SnNi2Tm6 (#71) by r2SCAN meta-GGA -> reflectivity (450 nm) 48 %, reflectivity (550 nm) 52 %, reflectivity (633 nm) 55 %, reflectivity (650 nm) 55 %
Ti4CN (P21/c), (001) surface, ending in 2 Ti over CN by r2SCAN meta-GGA -> average surface stress (fxx + fyy)/2 (positive in tension) 1.7 N/m
Y2W (I4/mmm), at 8 GPa by HSE06 hybrid DFT -> cell volume per atom 23.4 Å³/atom
PdIrO4 (#65), +1.5% isotropic strain within the (001) plane by HSE06 hybrid DFT -> calculated band gap 0.00 eV
tetragonal lanthanum orthovanadate (#141) by r2SCAN meta-GGA -> shear elastic modulus 34.7 GPa, modulus of elasticity in tension 94.5 GPa, Poisson ratio 0.36, theoretical density 4.62 g/cc, bulk modulus 111 GPa, universal anisotropy 7.0 [experiment: LaVO4 (I41/amd): bulk modulus = 93 GPa (nanostructure, high-pressure XRD)]
Pr4SiBr6 (#55) by r2SCAN+rVV10 -> shortest Pr–Si distance 2.85 angstrom, shortest Pr–Br distance 3.00 angstrom
Sc2NiGa8 (P4/mmm) by r2SCAN meta-GGA -> formation energy -0.49 eV per atom
SiSbSe3 (#148) by r2SCAN+D3(BJ) -> formation energy -0.38 eV per atom
Ga3PtPdBa (#63) by r2SCAN meta-GGA -> imaginary dielectric function ε2 (interband only) at 3 eV 9.9, imaginary dielectric function ε2 (interband only) at 5 eV 5.3
ordered Ga0.5Al0.5Sb (#122), H at an interstitial site (H_i), in the growth regime where the defect forms most readily by r2SCAN+rVV10 with HSE06 band edges -> ΔEf(q = +1) with the Fermi energy at the VBM 1.53 eV, ΔEf(q = -1) with the Fermi energy at the VBM 2.29 eV
ZrNb3Co (R3m) by r2SCAN meta-GGA -> density of states within about 0.2 eV of the Fermi energy 0.916 states/eV per atom
MnZnMg30O32 (#123) by r2SCAN+U -> ab-plane hole mass 50 m₀, hole effective mass along [001] 1.2 m₀